Computed values

Calculations on CsFeP2S7 (C2) with r2SCAN+rVV10 shifted to the HSE06 gap yield a calculated energy difference ΔE (absorption onset minus band gap) of 0.07 eV, a direct absorption edge (α = 10 μm⁻¹) of 2.48 eV, a direct absorption coefficient at 589 nm of 0.00 per μm and a limiting efficiency of a 0.5-micrometre-thick solar cell based on the direct absorption spectrum of 17.1 %.
Calculations on Ba2CuInO3S (P4/nmm) (+4.5% shear strain between [110] and [001]) with GGA-PBEsol (remark: doubtful: the cells may differ in a second way, such as a distortion that only some of them made, so their differences needn't come from the stated change) yield an energy difference ΔE with respect to the unstrained lattice of 4.803 meV/atom.
Calculations on CaAg3F6 (Cmmm) with r²SCAN yield a maximum local spin magnetic moment μ_spin within a sphere of 0.45 μ_B.
Calculations on Ba2YPaO6 (C2/m) with r²SCAN yield an E above hull of 0.0 meV/atom, a cohesive energy per atom of 6.81 eV atom⁻¹, a ρ of 6.85 g/cm^3 and a DFT+SOC formation energy of -3.656 eV atom⁻¹.
With r²SCAN, we obtain for HfNi2Si2 (P4/nmm) a compression modulus of 192 GPa.
Calculations on Ta3Ga (Cmcm) with r²SCAN yield a calculated E_g of 0.00 eV.
With r²SCAN, we obtain for ScRu2Sn (P4/mmm) a rigidity modulus of 89.6 GPa, a Young modulus of 231 GPa, a Poisson's ratio of 0.29, a ρ of 9.39 g/cm^3, a bulk modulus B of 184 GPa and a universal anisotropy of 0.05.
With GGA-PBEsol, we obtain for CuClI (P-1) (P-1 order with 54% unlike pairs) a lattice parameter along the a axis of 4.103 Å, a b lattice parameter of 6.443 Å, a c-axis lattice parameter of 6.609 Å, a ρ of 4.891 g/cm^3 and a mean nearest-neighbor separation of 2.362 Å.
Calculations on Tl5Pb3Br12 (P-62m) with r2SCAN+rVV10 yield a calculated E_g of 0.00 eV.
With r²SCAN, we obtain for Y3ScNi8 (R3m) a reflectance at 450 nm of 57 %, a reflectance at 550 nm of 62 %, a reflectance at 633 nm of 67 % and a reflectance at 650 nm of 67 %.
With r2SCAN with HSE06 band edges, we obtain for the TiAl/CdTe (110) interface (remark: this method failed a lab check: a barrier's change between two contacts on one III–V crystal; this method failed a lab check: a barrier's change between two nitrides or other such compounds on Si or Ge) a barrier height Φ_Bn of -0.03 eV and a barrier height Φ_Bp of 1.27 eV.
Calculations on B2AsSb (R3m) (+0.8% biaxial strain in the (0001) plane) with PBEsol on HSE06 bands+SOC yield a one-third of the trace of the electron mobility tensor at 300 K of 617.0 cm² V⁻¹ s⁻¹, an average electron mobility μ_e parallel to the strain plane at 300 K of 646.4 cm² V⁻¹ s⁻¹, a mobility of electrons along the normal to the strained plane at T = 300 K of 558.3 cm² V⁻¹ s⁻¹ and an average hole drift mobility in the plane of strain at 300 K of 4363 cm² V⁻¹ s⁻¹.
Calculations on Ca2Pd4Sn3 (Cmce) with r²SCAN yield an E_form of -0.74 eV atom⁻¹.
Calculations on diberyllium boride (I4/mcm) with r²SCAN yield a net spin moment of 0.00 μ_B/atom.
With r²SCAN, we obtain for LaPdHg (P-62m) a density of states at the Fermi energy including spin-orbit interaction of 0.68 per eV per atom.
With r²SCAN, we obtain for inverse Heusler Fe2RuSi a color coordinate L* of 83, an a* coordinate in CIELAB color space of -4, a CIELAB b* of 12 and a CIELAB chroma C* of 13.
Calculations on the Gd3Si5/Si (100) interface, with Mo segregation with r2SCAN with HSE06 band edges (remark: this method failed its lab check; 4f levels left out) yield a barrier height Φ_Bn of 0.47 eV and a barrier height Φ_Bp of 0.64 eV.
With r²SCAN, we obtain for Sr3In2Sn2 (C2/m) an average imaginary part of the interband relative permittivity (800–2500 nm) of 13.
Calculations on ScZr3Ru4 (Im-3m) with GGA-PBEsol yield a bulk resistivity at room temperature of 4.2 μΩ cm.
With r2SCAN+U, we obtain for K2TlNpCl6 (P21/c) a net spin moment of 0.40 μ_B/atom.
With r²SCAN, we obtain for the (100) surface of CaCu2Ga8 (I4/mmm) a surface formation energy of 0.87 J m-2.
Calculations on Pt5In (P-62m) with HSE yield a frequency of the lowest Γ-point optical mode (negative values denote imaginary frequencies) of 47.10 cm⁻¹.
Calculations on Rb2Se3 (010) (Cmc21) deposited on SrO (100) (Fm-3m) with r2SCAN+rVV10 yield an interfacial work of separation of 0.380 J m-2, a closest atomic contact across the interface of 2.85 Å and an interface dipole of -0.435 eV.
With r²SCAN, we obtain for alpha-cadmium sulfate (at 4 GPa) a volume per atom of 11.7 Å^3/atom. As measured, CdSO4 (Pmn21) at ambient pressure has a volume of 12.12 Å³/atom (diffraction).
Calculations on a Hf antisite on the Sr site (Hf_Sr) in β-strontium hafnium sulfide with r2SCAN with HSE06 band edges (remark: further charges may be stable) yield a trap level E_t − E_v (+2/0) of 2.29 eV and a trap depth E_c − E_t (+2/0) of 0.04 eV.
With r2SCAN+U+rVV10, we obtain for Rb2VCl3F (Immm) an effective hole mass parallel to b of 19 mₑ and a hole effective mass along [100] of 30 mₑ.
Calculations on CaFeOTe (P21/m) with GGA-PBEsol yield a maximum local spin moment of 3.115 μ_B.
With r²SCAN, we obtain for hexagonal Al4SiC4 a compression modulus of 181 GPa. As measured, Al4SiC4 (P63mc) has a bulk modulus of 182 GPa (powder, 295 K, energy-dispersive synchrotron X-ray diffraction to 6 GPa).
With r²SCAN, we obtain for Hf6MnSn2 (P-62m) an elastic tensor component C11 of 197 GPa, an elastic tensor component C12 of 76.8 GPa, an elastic tensor component C13 of 100 GPa, an elastic tensor component C33 of 106 GPa and an elastic tensor component C44 of 85.1 GPa.
Calculations on the (1 0 5) facet of Ru5ZnSi4 (P4/mmm) with r²SCAN yield a surface formation energy of 2.02 J m-2.
With GGA-PBEsol, we obtain for RbBaHgSb (F-43m) a volume per atom of 35.8 Å^3/atom.
Calculations on Cu2ZnTiS4 (I-42m) with r²SCAN yield a clamped-ion dielectric permittivity ε(∞) of 9.91, an ionic contribution to the dielectric constant of 3.26, a n of 3.15, a Δn of 0.239, a reflectivity below the band gap of 0.268 and a high-frequency polarizability α_∞ of 26.9 Å³ per formula unit.